r2SCAN run on Mo2La2O7 (space group Pnnm, #58) finished: net magnetization = 0.00 μB per atom
r2SCAN+rVV10 run on C16H8F4I2N4 (space group P-1, #2) finished: compression modulus = 16 GPa
r2SCAN with HSE06 band edges run on Rh2O3(II)-type Ga2O3, S-for-O substitution (SO), 8d site (0.15, 0.39, 0.4) (remark: further charges may be stable) finished: zero-phonon line (ZPL) for electron capture at q = +2 = 2.26 eV, relaxation energy for electron capture in charge state +2 = 2.44 eV, average phonon energy for electron capture in charge state +2 = 40 meV, Huang–Rhys factor S (lower bound, electron capture, q = +2) = 61.9, classical ΔEb for nonradiative electron capture at charge +2 = 0.00 eV
PET-OMAD-S (machine-learned potential) run on BiV5Zr6C2 (space group R3m, #160), middle dopant–dopant configuration (remark: doubtful: the cells may differ in a second way, such as a distortion that only some of them made, so their differences needn't come from the stated change) finished: defect pairing energy (negative when pairing is favourable) = -0.094 eV
r2SCAN run on Mo2AlLiO8 (space group P-1, #2) finished: electron effective mass mn* (density of states) = 10 m_0, Nc at 300 K = 8e+20 per cm³, energy difference between the first and second conduction bands = 0.00 eV, effective hole mass = 12 m_0, mdh* = 14 m_0, valence band effective density of states Nv at 300 K = 1.4e+21 per cm³
r2SCAN+U run on TlNiTc2O8 (space group C2/m) finished: ρλ along the worst axis = 170 ×10⁻¹⁶ Ω m², current spin polarization = -100 %
r2SCAN+rVV10 run on Bi3AlSr3 (space group Cmce, #64) finished: formation energy relative to the convex hull = 0.0 meV/atom, cohesive energy per atom = 3.37 eV atom⁻¹, density = 6.07 g cm⁻³, formation energy with SOC = -0.882 eV atom⁻¹
HSE06 run on CdMgS2 (space group I4_1/amd, #141) finished: computed energy gap = 1.84 eV
r2SCAN-L run on Ta4W3Ir (space group Pmmm) finished: average DOS within approximately ±0.4 eV of the Fermi level = 0.522 states/eV per atom
rSCAN run on NaKRbAs (space group P6_3mc, #186) finished: hole effective mass (harmonic mean over directions) = 0.937 m_0
r2SCAN run on Fe-B-Si glass (17 at.% B and 13 at.% Si, balance Fe) (remark: a learned potential made the glass) finished: density = 6.913 g cm⁻³, average coordination number Z = 12.05, mean bond length = 2.478 Å, formation energy relative to the pure elements = -0.046 eV atom⁻¹
PBEsol run on AlTaO4 (space group C2/m) finished: wavenumber of the lowest-lying optical phonon at the Brillouin zone centre (negative if imaginary) = 93.21 cm^-1, mean κ_lat (T = 300 K) = 16.48 W/(m K), orientation-averaged phonon thermal conductivity at 300 K for isotopically pure material = 16.49 W/(m K) [experiment: thermal conductivity = 3.9 W/(m K) (polycrystal, 94.5% dense, 298 K, laser flash with DSC heat capacity)]
r2SCAN run on In5Pd2Ca (space group Immm, #71) finished: interband contribution to ε2 at 3 eV = 10, interband contribution to ε2 at 5 eV = 4.6
r2SCAN+rVV10 run on TiUCsSe5 (space group Pmma, #51) finished: magnitude of ms(U) with SOC = 1.75 μ_B, magnitude of ms(Ti) with SOC = 0.11 μ_B, total spin magnetic moment with spin-orbit coupling = 1.85 μB per formula unit
HSE06+BSE run on ScYSe2O6F2 (space group Pm, #6), +1.6% (010) biaxial strain, out-of-plane dimension fixed finished: binding energy E_bind of the lowest momentum-direct exciton = 1.315 eV, lowest optically allowed excitonic transition energy = 4.056 eV, 589 nm refractive index with excitonic contributions included = 1.894
r2SCAN run on HfCa4N4 (space group P-1, #2), (01-1)-oriented surface, Ca-terminated, with N beneath finished: E_surf = 1.07 J/m2
r2SCAN run on Al3InLa2 (space group Fmmm, #69) finished: Drude plasma frequency = 3.41 eV, √⟨v_F²⟩ = 4.80 ×10⁵ m/s, ρλ = 21.5 ×10⁻¹⁶ Ω m², ħω_p,min = 2.79 eV, ħω_p (max) = 3.78 eV, ρλ along the most favorable axis = 17.8 ×10⁻¹⁶ Ω m²
r2SCAN run on Ca4Ta2O9 (space group P21/c) finished: compression modulus = 144 GPa
r2SCAN run on Pd2RhCr (space group P4/mmm, #123) finished: principal EFG component Vzz at the Cr site = 0.30 ×10²¹ V/m², asymmetry parameter of the electric field gradient at Cr = 0.00, magnitude of e²qQ/h at the Cr site = 1.08 MHz, highest zero-field quadrupole resonance frequency of the Cr nuclei = 0.542 MHz, principal EFG component Vzz at the Rh site = -0.73 ×10²¹ V/m², asymmetry parameter of the electric field gradient at Rh = 0.00
r2SCAN+rVV10 with HSE06 band edges run on Cu2HgSnTe4 (space group I-42m), Co on Sn's site finished: (-/2-) thermodynamic transition level above the valence band edge = 0.35 eV, (-/2-) thermodynamic transition level below the conduction band edge = 0.04 eV
r2SCAN run on RePdN2 (space group P6_3/mmc, #194), (10-13)-oriented surface finished: E_surf = 2.56 J/m2
r2SCAN+rVV10 run on C3H5LiO4 (space group P2_1/c, #14), (11-2)-oriented surface, terminated by H (out of Li2H5CO), with Li2H4CO (out of Li2H5CO) and HO3 beneath finished: E_surf = 0.33 J/m2
r2SCAN+rVV10 with HSE06 band edges run on hexagonal Ti2AlN (0001)/trigonal MgBr2 (0001) (remark: this method failed a lab check: a barrier's change between two metals on one substrate) finished: n-type Schottky barrier = 1.22 eV, p-type Schottky barrier = 4.24 eV
r2SCAN run on NiNb4C2 (space group Cmcm, #63) finished: principal EFG component Vzz at the Ni site = -5.07 ×10²¹ V/m², asymmetry parameter of the electric field gradient at Ni = 0.58, magnitude of e²qQ/h at the Ni site = 19.8 MHz, highest zero-field quadrupole resonance frequency of the Ni nuclei = 10.5 MHz, principal EFG component Vzz at the C site = -0.39 ×10²¹ V/m², asymmetry parameter of the electric field gradient at C = 0.01